When Cu<sub>2</sub>CdMn<sub>3</sub>O<sub>8</sub> (space group No. 212) is calculated with r2SCAN+rVV10, the largest atomic moment is 2.57 μB, the magnetisation is 0.72 T and the lead of parallel spins over the best other order is 4 meV per magnetic atom.

We ran r2SCAN+U+rVV10 on VF4 (space group I4/mmm) and found that its largest atomic moment is 0.76 μB, its magnetisation is 0.00 T and its lead of parallel spins over the best other order is -31 meV per magnetic atom.

We ran DFT-r2SCAN on SrRu<sub>2</sub>Si (space group No. 11) and found that its largest atomic moment is 0.16 μB, its magnetisation is 0.00 T, its size of the spin polarisation at Fermi level is 0.00 % and its lead of parallel spins over the best other order is -25 meV per magnetic atom.

When Ni<sub>2</sub>Pd (space group No. 71) is calculated with DFT-r2SCAN, the largest atomic moment is 0.92 μB, the magnetisation is 0.62 T, the size of the spin polarisation at Fermi level is 80 % and the lead of parallel spins over the best other order is 49 meV per magnetic atom.

In the lab, CrPt3 (Pm-3m) shows an ordered moment of 2.88 μB (for Cr, polarized neutron diffraction) and a saturation moment per atom of 0.545 μB (Cu3Au type, 0 K, ordered state). We ran DFT-r2SCAN on L12 CrPt<sub>3</sub> (remark: the magnetic order is undecided) and found that its largest atomic moment is 3.14 μB, its magnetisation is 0.00 T, its size of the spin polarisation at Fermi level is 0.00 % and its lead of parallel spins over the best other order is -3 meV per magnetic atom.

When Co<sub>2</sub>NiInSn<sub>2</sub> (space group No. 65) is calculated with DFT-r2SCAN, the largest atomic moment is 1.18 μB, the magnetisation is 0.00 T, the size of the spin polarisation at Fermi level is 0.00 % and the lead of parallel spins over the best other order is -30 meV per magnetic atom.

We ran r2SCAN+U on orthorhombic CuGeO3 (space group Pmma) and found that its largest atomic moment is 0.73 μB, its magnetisation is 0.00 T and its lead of parallel spins over the best other order is -15.3 meV per magnetic atom.

When FeNiPt<sub>6</sub> (space group No. 123) is calculated with DFT-r2SCAN, the largest atomic moment is 3.53 μB, the magnetisation is 0.62 T, the size of the spin polarisation at Fermi level is 12 % and the lead of parallel spins over the best other order is 24 meV per magnetic atom.

When BaMnO3 (P63cm) is measured, the ordered moment is 1.31 μB (for Mn, at 1.7 K, by neutron diffraction, on a powder). When 4H-barium manganite (space group No. 194) is calculated with r2SCAN+U, the largest atomic moment is 2.56 μB, the magnetisation is 0.00 T and the lead of parallel spins over the best other order is -56 meV per magnetic atom.

When ThMnCo<sub>4</sub> (space group No. 187) is calculated with DFT-r2SCAN, the largest atomic moment is 3.22 μB, the magnetisation is 1.19 T and the lead of parallel spins over the best other order is 61 meV per magnetic atom.

We ran r2SCAN+rVV10 on Hf<sub>3</sub>O<sub>7</sub> (space group No. 12) (remark: the magnetic order is undecided) and found that its largest atomic moment is 0.56 μB and its magnetisation is 0.03 T.

We ran DFT-r2SCAN on VNi<sub>12</sub>AuZn<sub>2</sub> (space group No. 139) and found that its largest atomic moment is 0.51 μB, its magnetisation is 0.27 T and its size of the spin polarisation at Fermi level is 63 %.

We ran DFT-r2SCAN on Ag<sub>3</sub>Ni<sub>3</sub>TeO<sub>8</sub> (space group No. 12) (remark: the magnetic order is undecided) and found that its largest atomic moment is 1.61 μB, its magnetisation is 0.07 T, its size of the spin polarisation at Fermi level is 40 % and its lead of parallel spins over the best other order is 0.0 meV per magnetic atom.

When Ag2CuPO4 (space group P21/c) is calculated with r2SCAN+rVV10 (remark: the magnetic order is undecided), the largest atomic moment is 0.65 μB, the magnetisation is 0.10 T, the size of the spin polarisation at Fermi level is 86 % and the lead of parallel spins over the best other order is 0.0 meV per magnetic atom.

We ran DFT-r2SCAN on Ta<sub>8</sub>Fe<sub>16</sub>Zn<sub>3</sub>Ge<sub>5</sub> (space group No. 123) and found that its largest atomic moment is 1.91 μB, its magnetisation is 0.00 T and its size of the spin polarisation at Fermi level is 0.00 %.

We ran DFT-r2SCAN on Ti<sub>5</sub>Mn<sub>4</sub>SnH<sub>4</sub> (space group No. 65) and found that its largest atomic moment is 3.40 μB, its magnetisation is 0.55 T and its size of the spin polarisation at Fermi level is 9 %.